1. Nb3In in Pm-3n, +2% biaxial strain in the (001) plane: SCAN computed band gap 0.0 eV [experiment: unstrained Nb3In (Pm-3n): band gap 0 eV (a metal, no gap)]
2. sillenite TiBi12O20: HSE06 computed band gap 3.5 eV [experiment: band gap 3.1 eV (optical absorption edge)]
3. AuRu in P4/nmm, with the lattice vectors of NiAu: PBEsol+SOC computed band gap 0.0 eV
4. C2H8ClNOGe in P-1: LDA computed band gap 3.6 eV
5. Cu2Bi2LaO4Te2 in I4/mmm: r2SCAN+rVV10 computed band gap 0.0 eV
6. ZnAg2SiS4 in I-42m: HSE06 computed band gap 2.4 eV [experiment: ZnAg2SiS4 (monoclinic, Pc): band gap 3.28 eV (direct)]
7. V3Nb3Li4Sb2O16 in Cm: HSE06 computed band gap 1.7 eV
8. SnAgBa in P4/nmm: r2SCAN computed band gap 0.0 eV
9. NbTaZnO6 in P-31c: HSE06 computed band gap 4.5 eV
10. Ni2Au in I4/mmm: HSE06 (remark: doubtful: the cell isn't fully relaxed) computed band gap 0.0 eV
11. Mg3Fe2O5 in P-1: HSE06 computed band gap 3.0 eV
12. Cu2ZnSiS4 in Pc: HSE06 computed band gap 3.1 eV [experiment: Cu2ZnSiS4 (orthorhombic, wurtzite-derived, Pmn21): band gap 2.94 eV]